DFT results

Task: estimate the PBEsol result for Sr3SbCl3 (Pm-3m).
Answer: C44 12.75 GPa, VRH Poisson's ratio 0.239, longitudinal acoustic velocity (polycrystalline average) 4.035 km s⁻¹, shear sound speed (polycrystalline) 2.361 km s⁻¹ and Θ_D (elastic) 240.2 K

Task: estimate the SevenNet-l3i5 (machine-learned potential) result for NbTi3CN3 (P4mm).
Answer: C44 126.0 GPa, VRH Poisson's ratio 0.285, longitudinal acoustic velocity (polycrystalline average) 9.086 km s⁻¹, shear sound speed (polycrystalline) 4.983 km s⁻¹ and Θ_D (elastic) 764.2 K

Experiment gives AlNaSi (tetragonal anti-PbFCl type, P4/nmm) at ambient pressure a Debye temperature of 385 K (calorimetric, low-temperature heat capacity).
Task: estimate the PET-OMAD-S (machine-learned potential) result for AlNaSi (P4/nmm) (under 6 GPa pressure).
Answer: C44 22.73 GPa, VRH Poisson's ratio 0.301, longitudinal acoustic velocity (polycrystalline average) 6.662 km s⁻¹, shear sound speed (polycrystalline) 3.556 km s⁻¹ and Θ_D (elastic) 449.4 K

Q: What does SevenNet-l3i5 (machine-learned potential) give for NbTaLi2S6 (P4/m)?
A: The C44 is 15.57 GPa.